In the lab, NaBr (Fm-3m) shows a highest zone-centre phonon of 135 cm⁻¹ (film, far-infrared transmission). With LDA, we obtain for B1 sodium bromide (remark: without LO-TO splitting) a maximum zone-center phonon frequency (no LO-TO splitting) of 156 cm-1.